[DFT-r2SCAN] CaZrO3 (space group Cmcm): formation energy = -3.54 eV per atom; vs lab value: CaZrO3 (Pnma): formation enthalpy = -1767 kJ/mol (298 K, Kubaschewski's thermochemical tables)
[r2SCAN+rVV10] Np(HF2)F4 (space group C2/m): electron mass (along c) = 30 m_e
[GW (G0W0 from HSE06)] ZnMoN2 (space group P63mc): computed band gap = 0.59 eV
[r2SCAN+rVV10] Rb2(OH)I (space group P21/m): quadrupole coupling size (H) = 0.315 MHz, highest NQR line (H) = 0.236 MHz, field gradient Vzz (I) = -6.05 ×10²¹ V/m², field gradient's asymmetry (I) = 0.12, quadrupole coupling size (I) = 101 MHz, highest NQR line (I) = 30.1 MHz
[r2SCAN + spin-orbit coupling] CaAs3 (space group P-1) (remark: The undoped crystal's own electrons and holes change the coefficient by 10 μV/K or more up to 10¹⁹ per cm³ at 300 K, up to 10²⁰ at 600 K and up to 10²⁰ at 900 K, and the second set's often at heavier doping and lower temperature too. Those values, of which some even have their sign reversed, hang on the overlap, and on giving electrons and holes the same relaxation time. r2SCAN can close a real gap): undoped Seebeck coefficient with scattering by density of states (300 K) = -46 μV/K, undoped Seebeck coefficient with scattering by density of states (600 K) = -81 μV/K, undoped Seebeck coefficient with scattering by density of states (900 K) = -76 μV/K
[DFT-r2SCAN] Y2AuSi2 (space group C2/m): plasma frequency = 2.73 eV, rms Fermi velocity = 3.22 ×10⁵ m/s, resistivity times mean free path = 25.9 ×10⁻¹⁶ Ω m², lowest plasma frequency = 2.50 eV, highest plasma frequency = 3.04 eV, resistivity times mean free path along best axis = 21.3 ×10⁻¹⁶ Ω m²
[DFT-r2SCAN] Be7SiB2C2 (space group Fd-3m): density = 2.48 g/cm³, energy above competing phases = 55 meV/atom, cohesive energy = 5.03 eV/atom
[DFT-r2SCAN] BaCu2Si2O7 (space group Pnma): formation energy = -2.37 eV per atom
[r2SCAN+rVV10] BaP4Te2 (space group Pnma), at 600 K: frequency below which heat is carried (50%) = 68 cm-1, frequency below which heat is carried (90%) = 188 cm-1
[DFT-r2SCAN] Zr2TaPt (space group P4/mmm): volume = 19.3 Å³ per atom
[r2SCAN+rVV10] hexagonal Ni3N(10-11)/rhombohedral LaCuO2(11-20) interface (remark: this method failed a lab check: work of separation): work of separation = 1.78 J/m²
[HISS] BaLa2Cu (space group P-3m1): computed band gap = 0.00 eV
[DFT-r2SCAN] CsRhS2 (space group R3m): elastic constant C33 = 110.8 GPa, elastic constant C44 = 30.24 GPa, Poisson's ratio (Hill average) = 0.272, longitudinal speed of sound in a polycrystal = 4.637 km/s, transverse speed of sound in a polycrystal = 2.594 km/s, elastic Debye temperature = 304.4 K
[DFT-r2SCAN] Ac3InO6 (space group Cmc21): mean Bader charge (In) = 1.73 e, mean Bader charge (Ac) = 2.26 e, mean Bader charge (O) = -1.42 e
[r2SCAN+rVV10 and r2SCAN] K2CdSb(SH)S3 (space group P-1): hole Frohlich coupling = 4.09, hole polaron binding = 118 meV, mean longitudinal polar phonon = 27 meV
[r2SCAN+rVV10] tetragonal MnIr(112)/cubic CdTe(110) interface (remark: this method failed a lab check: work of separation): work of separation = 1.83 J/m²
[DFT-r2SCAN] ZrTa2C2 (space group R3m): magnetic moment = 0.00 μB per atom
[r2SCAN+rVV10] Tl4La3PuS8 (space group R-3m): sizes of spin moments (with spin-orbit coupling, Pu) = 4.55 μB
[r2SCAN+U] Ti2VO6 (space group P42/mnm) (remark: has imaginary modes): most imaginary phonon frequency = -159 cm-1, highest phonon frequency = 818 cm-1
[DFT-r2SCAN] Ga3AlN4 (space group I-42m): lattice constant a = 4.472 Å, lattice constant c = 8.936 Å, density = 5.430 g/cm³, mean distance to the nearest neighbour = 1.912 Å, shortest distance from Al to its first shell of neighbours = 1.887 Å, longest distance from Al to its first shell of neighbours = 1.887 Å
[DFT-r2SCAN] Ca5Ga2Sn5 (space group C2/m): nearest neighbours (Ga–Sn) = 2.73 Å, nearest neighbours (Sn–Sn) = 3.11 Å, nearest neighbours (Ca–Ga) = 3.13 Å, nearest neighbours (Ca–Sn) = 3.22 Å
[Stillinger-Weber (force field)] Cd3ZnSTe2Se (space group Pm): bulk modulus = 52 GPa
[DFT-r2SCAN] YAl (space group Cmcm): rms displacement along one axis at 298 K (Y) = 0.092 Å, rms displacement along one axis at 298 K (Al) = 0.093 Å
[DFT-r2SCAN] alpha-Al2O3 (space group R-3c), Hf on Al's site next to N on O's site: metastable transition level above valence band (+3/+2) = -0.36 eV